Simulation summary

When Cu9Al4 with Zn on 18 of 36 Cu sites and In on 2 of 16 Al sites is calculated with r²SCAN (remark: it fails the test of stability), the volume change on forming from the elements is -2.78 %, the heat of formation is -0.0756 eV/atom and the energy above competing phases is 0.0777 eV/atom.
We ran r²SCAN on LaOSe<sub>2</sub>V [C2/m, No. 12] and found that its cohesive energy is 5.52 eV/atom, its states at Fermi level is 0.08 per eV per atom, its unenhanced Sommerfeld coefficient is 0.90 mJ/(mol K²) and its density is 6.23 g/cm³.
We ran r²SCAN on Ca(N3)2 [Fddd] and found that its vibrational entropy (50 K) is 7.7 J/(mol K), its vibrational entropy (100 K) is 35.7 J/(mol K), its vibrational entropy (200 K) is 91.7 J/(mol K), its vibrational entropy (298 K) is 134.4 J/(mol K), its vibrational entropy (600 K) is 225.4 J/(mol K) and its vibrational entropy (1000 K) is 302.4 J/(mol K).
When LaTiSbO6 [P6322] is calculated with r2SCAN+U, quasi-harmonic to first order, at constant pressure, with the electrons' part, if any, the heat capacity at constant pressure at 300 K by r2SCAN+U is 170.1 J/(mol K).
When As<sub>2</sub>NiSrTi [I-4m2, No. 119] is calculated with PBEsol+DMFT, the electronic heat capacity coefficient γ is 1.195 mJ/(mol K²).
We ran r²SCAN on Al<sub>2</sub>AsGaN<sub>2</sub> [P2<sub>1</sub>, No. 4] and found that its lowest optical phonon at the zone centre (negative if imaginary) is 125.2 cm⁻¹, its mean linear thermal expansion coefficient at 300 K is 3.936 10⁻⁶/K, its mean Grüneisen parameter at 300 K is 0.761, its heat capacity at constant pressure at 300 K is 112.32 J/(mol K) and its entropy at 298.15 K is 105.24 J/(mol K).
When orthorhombic neodymium gallate (NdGaO3) is calculated with r²SCAN, the isochoric heat capacity (50 K) is 14.5 J/(mol K), the isochoric heat capacity (100 K) is 41.0 J/(mol K), the isochoric heat capacity (200 K) is 80.0 J/(mol K), the isochoric heat capacity (298 K) is 99.0 J/(mol K), the isochoric heat capacity (600 K) is 117.0 J/(mol K) and the isochoric heat capacity (1000 K) is 122.0 J/(mol K). When it is measured, the heat capacity is 423 J/(mol K) for Nd4Ga4O12 (295 K, quoted experimental value).
When Sr2Mn2CuAs2O2 [I-4m2] is calculated with r²SCAN, the energy above hull is 0.0 meV/atom, the cohesive energy is 4.42 eV/atom, the states at Fermi level is 0.14 per eV per atom, the unenhanced Sommerfeld coefficient is 2.97 mJ/(mol K²) and the density is 5.75 g/cm³.
When C<sub>6</sub>Hf<sub>5</sub>Zr [C2/m, No. 12] is calculated with r²SCAN, the energy above hull is 2 meV/atom, the cohesive energy is 8.00 eV/atom, the states at Fermi level is 0.12 per eV per atom, the unenhanced Sommerfeld coefficient is 3.4 mJ/(mol K²), the density is 11.61 g/cm³ and the formation energy with spin-orbit coupling is -1.071 eV/atom.
When GaPd<sub>3</sub>Sc [Cmcm, No. 63] is calculated with r²SCAN, the energy above hull is 53 meV/atom, the cohesive energy is 4.63 eV/atom, the states at Fermi level is 0.43 per eV per atom, the unenhanced Sommerfeld coefficient is 5.10 mJ/(mol K²) and the density is 9.19 g/cm³.
When Mn<sub>2</sub>O<sub>7</sub>Sr<sub>2</sub>Y [P2<sub>1</sub>/m, No. 11] is calculated with r2SCAN+U, the energy above hull is 15 meV/atom, the states at Fermi level is 0.08 per eV per atom, the unenhanced Sommerfeld coefficient is 2.2 mJ/(mol K²) and the density is 5.54 g/cm³.
When MgRuSi<sub>2</sub> [Cmcm, No. 63] is calculated with r²SCAN, the energy above hull is 55 meV/atom, the cohesive energy is 4.75 eV/atom, the states at Fermi level is 0.16 per eV per atom, the unenhanced Sommerfeld coefficient is 1.48 mJ/(mol K²) and the density is 5.19 g/cm³.
We ran PBEsol+DMFT on NbO [P4/nmm] and found that its electronic heat capacity coefficient γ is 4.138 mJ/(mol K²). Experiment gives NbO (ordered defect NaCl, Pm-3m) a Sommerfeld coefficient of 2.48 mJ/(mol K²).
When In<sub>2</sub>Rh<sub>2</sub>Sn [P4/mbm, No. 127] is calculated with PBEsol+DMFT, the electronic heat capacity coefficient γ is 5.070 mJ/(mol K²).
We ran r2SCAN+rVV10 on InSe<sub>2</sub>Y [R3m, No. 160] and found that its vibrational entropy (50 K) is 36.8 J/(mol K), its vibrational entropy (100 K) is 82.4 J/(mol K), its vibrational entropy (200 K) is 143.6 J/(mol K), its vibrational entropy (298 K) is 181.6 J/(mol K), its vibrational entropy (600 K) is 250.4 J/(mol K) and its vibrational entropy (1000 K) is 301.2 J/(mol K).
When C15 yttrium dialuminide (YAl2) is calculated with r2SCAN, harmonic, at constant volume, the harmonic heat capacity at 298 K by r2SCAN is 68.4 J/(mol K).
When Ga<sub>2</sub>In<sub>2</sub>Zn [P4/mbm, No. 127] is calculated with r²SCAN, the energy above hull is 110 meV/atom, the cohesive energy is 2.29 eV/atom, the states at Fermi level is 0.40 per eV per atom, the unenhanced Sommerfeld coefficient is 4.75 mJ/(mol K²) and the density is 6.75 g/cm³.
We ran DFT-LDA on rock-salt calcium selenide (CaSe) and found that its mean linear thermal expansion coefficient at 300 K is 13.61 10⁻⁶/K, its mean Grüneisen parameter at 300 K is 1.450, its heat capacity at constant pressure at 300 K is 48.20 J/(mol K) and its entropy at 298.15 K is 67.74 J/(mol K). Experimentally, CaSe (Fm-3m) has a heat capacity of 48.1 J/(mol K) (B1, 298.15 K) and a standard entropy of 67 J/(mol K) (single crystal, 298 K).
When delafossite AgAlO2 [R-3m] is calculated with r²SCAN, the entropy at 298.15 K is 69.64 J/(mol K).
We ran r²SCAN on PdSn<sub>3</sub> with 7 of 24 Sn atoms replaced by Sb (remark: it fails the test of stability) and found that its volume change on forming from the elements is -7.61 %, its heat of formation is -0.2427 eV/atom and its energy above competing phases is 0.0743 eV/atom.
We ran r²SCAN on InAlTe3 [R3c] and found that its lowest optical phonon at the zone centre (negative if imaginary) is 51.54 cm⁻¹, its mean linear thermal expansion coefficient at 300 K is 12.97 10⁻⁶/K, its mean Grüneisen parameter at 300 K is 1.495, its heat capacity at constant pressure at 300 K is 122.75 J/(mol K) and its entropy at 298.15 K is 211.40 J/(mol K).
We ran r2SCAN+rVV10 on Pb(SCN)2 [C2/c] and found that its isochoric heat capacity (50 K) is 49.7 J/(mol K), its isochoric heat capacity (100 K) is 84.7 J/(mol K), its isochoric heat capacity (200 K) is 115.5 J/(mol K), its isochoric heat capacity (298 K) is 131.6 J/(mol K), its isochoric heat capacity (600 K) is 151.9 J/(mol K) and its isochoric heat capacity (1000 K) is 163.1 J/(mol K).
When Cu<sub>3</sub>O<sub>6</sub>Sc [Cmmm, No. 65] (uniaxial strain ε = -0.5% along [010]) is calculated with PBEsol+DMFT, the electronic heat capacity coefficient γ is 26.41 mJ/(mol K²).
We ran PBEsol+DMFT on VCr2AlB4 [Pmmm] and found that its electronic heat capacity coefficient γ is 9.384 mJ/(mol K²).
When the (110) surface of Ti2WAl [Fm-3m] (4.5 Å film) is calculated with PBEsol+DMFT, the electronic heat capacity coefficient γ is 19.716 mJ/(mol K²).
When calcium carbonate (CaCO3) [P321, No. 150] is calculated with r²SCAN, the vibrational entropy (50 K) is 8.0 J/(mol K), the vibrational entropy (100 K) is 27.0 J/(mol K), the vibrational entropy (200 K) is 63.5 J/(mol K), the vibrational entropy (298 K) is 92.5 J/(mol K), the vibrational entropy (600 K) is 156.5 J/(mol K) and the vibrational entropy (1000 K) is 212.5 J/(mol K). As measured, CaCO3 (marble (calcite), R-3c) has a standard entropy of 92.9 J/(mol K) (298 K).
We ran PBEsol+DMFT on GaN<sub>2</sub>NiTi<sub>4</sub> [P-6m2, No. 187] (uniaxial strain ε = -0.5% along [1-100]) and found that its electronic heat capacity coefficient γ is 16.360 mJ/(mol K²).
We ran r²SCAN on Fe<sub>2</sub>GaLa<sub>2</sub> [Immm, No. 71] and found that its energy above hull is 218 meV/atom, its cohesive energy is 4.09 eV/atom, its states at Fermi level is 0.72 per eV per atom, its unenhanced Sommerfeld coefficient is 8.55 mJ/(mol K²) and its density is 6.84 g/cm³.
When BiInO3 [R3c] is calculated with GGA-PBEsol, the lowest optical phonon at the zone centre (negative if imaginary) is 84.50 cm⁻¹, the mean linear thermal expansion coefficient at 300 K is 6.942 10⁻⁶/K, the mean Grüneisen parameter at 300 K is 0.847, the heat capacity at constant pressure at 300 K is 106.10 J/(mol K) and the entropy at 298.15 K is 128.80 J/(mol K).
We ran r²SCAN on Ca3Rh2As4 [C2/m] and found that its energy above hull is 87 meV/atom, its cohesive energy is 4.15 eV/atom, its states at Fermi level is 0.34 per eV per atom, its unenhanced Sommerfeld coefficient is 7.29 mJ/(mol K²) and its density is 5.55 g/cm³.
When MgNi<sub>2</sub>O<sub>5</sub> [Cmcm, No. 63] is calculated with r²SCAN, the energy above hull is 232 meV/atom, the cohesive energy is 4.36 eV/atom, the states at Fermi level is 0.39 per eV per atom, the unenhanced Sommerfeld coefficient is 7.44 mJ/(mol K²) and the density is 3.61 g/cm³.
We ran r²SCAN on B<sub>2</sub>MgRh<sub>5</sub>Zr<sub>2</sub> [P4/mbm, No. 127] and found that its energy above hull is 21 meV/atom, its cohesive energy is 6.10 eV/atom, its states at Fermi level is 0.31 per eV per atom, its unenhanced Sommerfeld coefficient is 7.2 mJ/(mol K²) and its density is 9.00 g/cm³.